Computed values

Crystal, Space group, Case, Functional, Remark, Result, measured
cubic AuV6Ge, No. 200, -, r2SCAN meta-GGA, -, states at the Fermi level 1.10 per eV per atom, -
K(NH3)2Br, C2/c, -, HSE06 hybrid DFT, -, calculated band gap 5.4 eV, -
CsCuC2, P42/mmc, -, r2SCAN meta-GGA, -, field gradient Vzz (Cs) -6.53 ×10²¹ V/m²; field gradient's asymmetry (Cs) 0.00; quadrupole coupling size (Cs) 0.542 MHz; highest NQR line (Cs) 0.116 MHz; field gradient Vzz (Cu) -18.8 ×10²¹ V/m²; field gradient's asymmetry (Cu) 0.01, -
monoclinic Sn2Pd6Sc, No. 12, -, r2SCAN meta-GGA, -, permittivity at 633 nm (ε1) -4.6; permittivity at 633 nm (ε2) 15, -
anhydrite (CaSO4), Cmcm, Mg on Ca's site, r2SCAN with HSE06 band edges, -, transition level above valence band (+1/0) 1.04 eV; transition level below conduction band (+1/0) 7.05 eV; transition level above valence band (0/-2) 6.28 eV; transition level below conduction band (0/-2) 1.82 eV, -
P21/c La2SiO5(10-1)/Pnma Sr3GeO(100) stack, -, -, r2SCAN+rVV10, -, work of separation 0.898 J/m²; shortest distance across 2.46 Å; interface dipole 0.152 eV, -
trigonal CrCdTlI6, No. 149, -, rSCAN, -, net magnetic moment 0.3 μB per atom, -
Al(001) on SnO2(110) (rutile structure), -, -, r2SCAN+rVV10, this method failed its lab check, work of separation 1.84 J/m²; work of adhesion (at most twice the metal's surface energy) 1.84 J/m²; contact angle 58 degrees, -
orthorhombic GaRbSb4, No. 62, "temperature: 300, bands: hse06, carriers: holes, doping: 19", phonons at Γ and the response to a field (r2SCAN+rVV10), -, "static permittivity, as AMSET was given it 12.6; polar phonon's effective energy 13 meV", -
cubic Ru4Tm3Ge13, No. 223, -, r2SCAN meta-GGA, -, mean Bader charge (Tm) 1.68 e; mean Bader charge (Ru) -0.81 e; mean Bader charge (Ge) -0.14 e, -
monoclinic ZrK2ClI3Br2, No. 8, -, DFT-LDA, -, volume 33 Å³ per atom, -
CdI2-type germanium(II) iodide, No. 164, +0.75% biaxial strain in the (0001) plane, HISS, -, calculated band gap 2.8 eV, unstrained GeI2 (P-3m1): band gap 2.59 eV (optical measurement)
rhombohedral Be4HgTeSe3, No. 160, -, r2SCAN meta-GGA, -, net magnetic moment 0.0 μB per atom, -
Ca2CeZrP4, P2/m, -, r2SCAN shifted to the HSE06 gap, -, calculated onset above band gap 0.27 eV; onset of direct absorption at 10 per μm 1.13 eV; direct absorption at 589 nm 46 per μm; efficiency of an ideal solar cell 0.5 μm thick by direct absorption 8.4 %, -
Pd8Cu2Au3, P2/m, -, r2SCAN meta-GGA, -, unscreened plasma energy of free electrons 3.63 eV; least unscreened plasma energy over polarisations 3.15 eV; plasmonic quality −ε1/ε2 at 633 nm 0.45; sunlight absorbed by an opaque piece 34 %; daylight through a 10 nm film 25 %; width of hyperbolic range 0.00 eV, -
monoclinic Sn2TeS, No. 11, -, "HSE06, on the structure from r2SCAN+rVV10", -, electronic permittivity in HSE06 16.25, -
glassy Hf0.73Al0.27O1.427N0.292, -, -, r2SCAN+rVV10, a learned potential made the glass, density 8.49 g/cm³, -
Sr3In11, Immm, "(011) surface, ending in In over Sr", r2SCAN meta-GGA, -, work function 3.7 eV, -
orthorhombic PtKCsSe2, No. 44, -, r2SCAN+rVV10, -, nearest neighbours (Pt–Se) 2.49 Å; nearest neighbours (K–Se) 3.41 Å; nearest neighbours (Cs–Se) 3.50 Å, -
tetragonal CaSiP2, No. 122, -, r2SCAN meta-GGA, -, hole mass (in the ab plane) 0.66 m_e; hole mass (along c) 0.29 m_e, -
Mn2Fe2Ni2GaAl, P-4m2, -, r2SCAN meta-GGA, -, magnetisation 0.78 T; spin polarisation at Fermi level 34 %, -
tetragonal Rh2CoHf3, No. 123, -, r2SCAN with spin–orbit coupling, -, "orbital moments (spins along c, Co) 0.071 μB; orbital moments (spins along c, Rh) 0.004 μB; orbital moments (spins along a, Co) 0.075 μB; orbital moments (spins along a, Rh) 0.007 μB", -
YNiB4, I4/mmm, "Al substituting for B (3-fold site), 1 in 16", DFT-LDA, -, density of states within about 0.4 eV of the Fermi level 0.270 states/eV per atom, -
orthorhombic strontium orthoplumbate(010) surface, No. 55, "outermost layer O, subsurface Sr, from the bulk band edges", r2SCAN meta-GGA, -, surface ionization energy 4.6 eV, -
monoclinic Am5CeN6, No. 12, -, r2SCAN meta-GGA, -, resistivity times mean free path along worst axis 43.0 ×10⁻¹⁶ Ω m²; spin polarisation of current 100 %, -
monoclinic Pt4KO8, No. 12, -, Boltzmann equation in the hybrid HSE06, -, "share of the lattice thermal conductivity that is tunnelling between modes at 300 K by the Boltzmann equation in HSE06 1.49 %; mean width of the phonons, as a share of their frequency, at 300 K by the Boltzmann equation in HSE06 0.88 %", -
tetragonal GaNbTa2, No. 123, -, r2SCAN meta-GGA, -, interband ε2 (0.5 eV) 52; interband ε2 (0.75 eV) 39; interband ε2 (1 eV) 38; interband ε2 (1.25 eV) 39; interband ε2 (1.5 eV) 39; interband ε2 (2 eV) 31, -
orthorhombic Cu2SrO3, No. 65, -3% uniaxial strain along [001], PBEsol+DMFT, -, largest lasting moment of a d shell in the paramagnet 0.799 μB; largest instantaneous moment of a d shell 0.922 μB, -
D022 tantalum trialuminide, No. 139, at 300 K, r2SCAN meta-GGA, -, median free path (heat carriers) 41 nm; median speed (heat carriers) 3.6 km/s; median lifetime (heat carriers) 14 ps, -
monoclinic NpY2Rb2S6, No. 12, Mössbauer signal from 237Np nuclei, r2SCAN+rVV10, -, isomer shift against NpAl2 (Np) -5 mm/s, -
"Cmc21 Rb2Se3(010)/Fd-3m Ge(100) junction, fit 2", -, -, r2SCAN+rVV10 with HSE06 band edges, -, valence offset (film less substrate) -1.58 eV; conduction offset (film less substrate) -0.710 eV, -
trigonal Ag2BaSe2, No. 164, n-type conduction, r2SCAN with spin–orbit coupling, -, highest power factor over relaxation time (300 K) 1.6 ×10¹⁰ W/(m K² s); highest power factor over relaxation time (600 K) 4.2 ×10¹⁰ W/(m K² s); highest power factor over relaxation time (900 K) 7.5 ×10¹⁰ W/(m K² s), -